According to PET-OMAD-S (machine-learned potential), ZrFeRhGa intermetallic in F-43m, no. 216 (remark: without LO-TO splitting) has a maximum zone-center phonon frequency (no LO-TO splitting) of 224 cm-1.
According to GFN1-xTB (tight binding), Pb4MgSe3Te2 in R-3m (remark: without LO-TO splitting) has a maximum zone-center phonon frequency (no LO-TO splitting) of 201 cm-1.
At the r²SCAN+rVV10 level, silver zinc gallium selenide (AgZnGaSe3) in Cm, no. 8 (remark: without LO-TO splitting) shows a maximum zone-center phonon frequency (no LO-TO splitting) of 271 cm-1.
At the DFT (PBEsol) level, Hf3Ga in Pm-3n (remark: without LO-TO splitting) shows a maximum zone-center phonon frequency (no LO-TO splitting) of 220 cm-1.
According to MACE-MPA-0 (machine-learned potential), ScNi4Pb intermetallic in Cmmm, no. 65 (remark: without LO-TO splitting) has a maximum zone-center phonon frequency (no LO-TO splitting) of 287 cm-1.
At the DFT (PBEsol) level, Mg2PbSiBi4 in I-4, no. 82 (remark: without LO-TO splitting) shows a maximum zone-center phonon frequency (no LO-TO splitting) of 292 cm-1.
At the DFT (r2SCAN) level, AgTeO2(NO3) in Pbcn, no. 60 (remark: without LO-TO splitting) shows a maximum zone-center phonon frequency (no LO-TO splitting) of 1413 cm-1.
At the hybrid DFT (HSE06) level, HfNb4 intermetallic in R-3m, no. 166 (lattice parameters set to TiNb4 values) (remark: without LO-TO splitting) shows a maximum zone-center phonon frequency (no LO-TO splitting) of 201 cm-1.
At the hybrid DFT (HSE06) level, potassium silver selenide (KAgSe) in P4/nmm, no. 129 (remark: without LO-TO splitting) shows a maximum zone-center phonon frequency (no LO-TO splitting) of 140 cm-1.
At the r²SCAN+rVV10 level, KCaAs in P4/nmm (remark: has imaginary modes; without LO-TO splitting) shows a maximum zone-center phonon frequency (no LO-TO splitting) of 234 cm-1.
At the r²SCAN+rVV10 level, HfGeS3 in Pnma (remark: without LO-TO splitting) shows a maximum zone-center phonon frequency (no LO-TO splitting) of 345 cm-1.
At the r²SCAN+U level, copper nickel oxide (Cu2NiO4) in C2/c, no. 15 (remark: without LO-TO splitting) shows a maximum zone-center phonon frequency (no LO-TO splitting) of 695 cm-1.
According to rVV10, Br2ICl in C2/m (+3% biaxial strain in the (001) plane, other dimensions held) (remark: doubtful: it relaxed to a cell whose proportions differ from the given one's by over 8%; without LO-TO splitting) has a maximum zone-center phonon frequency (no LO-TO splitting) of 237 cm-1.
At the DFT (PBEsol) level, B4 ZnO (shear strain of +4.5% between the [1-100] and [11-20] directions) (remark: without LO-TO splitting) shows a maximum zone-center phonon frequency (no LO-TO splitting) of 530 cm-1. As measured, ZnO (P63mc) has a highest zone-centre phonon of 552 cm⁻¹ (the silent B1 mode, at 10 K, by inelastic neutron scattering, on a single crystal).
At the SevenNet-l3i5 (machine-learned potential) level, Fe3Ge in Pm-3m (+0.8% biaxial strain in the (001) plane) (remark: without LO-TO splitting) shows a maximum zone-center phonon frequency (no LO-TO splitting) of 199 cm-1.
At the r²SCAN+D3(BJ) level, Ag2ZrCl6 in R-3 (+1% biaxial strain in the (0001) plane) (remark: without LO-TO splitting) shows a maximum zone-center phonon frequency (no LO-TO splitting) of 326 cm-1.
At the DFT (PBEsol) level, chromium iron zinc nitride (CrFe2ZnN) in P4/mmm, no. 123 (remark: without LO-TO splitting) shows a maximum zone-center phonon frequency (no LO-TO splitting) of 617 cm-1.
At the DFT (r2SCAN) level, L12 VIr3 (remark: without LO-TO splitting) shows a maximum zone-center phonon frequency (no LO-TO splitting) of 183 cm-1.
According to DFT (r2SCAN), NiAsF in P21, no. 4 (remark: without LO-TO splitting) has a maximum zone-center phonon frequency (no LO-TO splitting) of 426 cm-1.
According to BEEF-vdW, magnesium tin sulfide (MgSnS2) in P3m1, no. 156 (remark: without LO-TO splitting) has a maximum zone-center phonon frequency (no LO-TO splitting) of 313 cm-1.
At the MACE-MPA-0 (machine-learned potential) level, BaSrCa2P2O in I4mm, no. 107 (uniaxially strained by +1% along [001]) (remark: without LO-TO splitting) shows a maximum zone-center phonon frequency (no LO-TO splitting) of 382 cm-1.
At the DFT (r2SCAN) level, Rb3AuSn4 intermetallic in Pmmn, no. 59 (remark: without LO-TO splitting) shows a maximum zone-center phonon frequency (no LO-TO splitting) of 183 cm-1.
At the DFT (PBEsol) level, MoMnFeAl intermetallic in P4mm, no. 99 (ε_biax = +3.6% in the (100) plane) (remark: without LO-TO splitting) shows a maximum zone-center phonon frequency (no LO-TO splitting) of 334 cm-1.
According to DFT (r2SCAN), Hg3Zn2S4Te in R3m (on the lattice of Cd3Zn2S4Te) (remark: without LO-TO splitting) has a maximum zone-center phonon frequency (no LO-TO splitting) of 332 cm-1.
At the PET-OMAD-S (machine-learned potential) level, ZrTi4NbN6 in P3m1 (remark: without LO-TO splitting) shows a maximum zone-center phonon frequency (no LO-TO splitting) of 611 cm-1.
According to hybrid DFT (HSE06), barium tin fluoride (BaSnF6) in Cmme, no. 67 (remark: without LO-TO splitting) has a maximum zone-center phonon frequency (no LO-TO splitting) of 555 cm-1.
According to PET-MAD-S 1.6+D3(BJ) (machine-learned potential), ZrSn2S3Se3 in P3m1 (+1.5% uniaxial strain along [11-20], other dimensions held) (remark: without LO-TO splitting) has a maximum zone-center phonon frequency (no LO-TO splitting) of 330 cm-1.
According to rVV10, lead platinum sulfide (Pb2PtS6) in C2/m, no. 12 (remark: without LO-TO splitting) has a maximum zone-center phonon frequency (no LO-TO splitting) of 302 cm-1.
According to r²SCAN+rVV10, BaAuSbSe3 in P21/m, no. 11 (remark: has imaginary modes; without LO-TO splitting) has a maximum zone-center phonon frequency (no LO-TO splitting) of 170 cm-1.
At the PET-OMat-S (machine-learned potential) level, CaLaYCu6 intermetallic in P6/mmm, no. 191 (remark: without LO-TO splitting) shows a maximum zone-center phonon frequency (no LO-TO splitting) of 222 cm-1.
At the DFT (r2SCAN) level, Cu2GaBSe4 in I-4 (remark: without LO-TO splitting) shows a maximum zone-center phonon frequency (no LO-TO splitting) of 532 cm-1.
According to DFT (r2SCAN), Mg3NF3 in Pm-3m, no. 221 (remark: without LO-TO splitting) has a maximum zone-center phonon frequency (no LO-TO splitting) of 598 cm-1.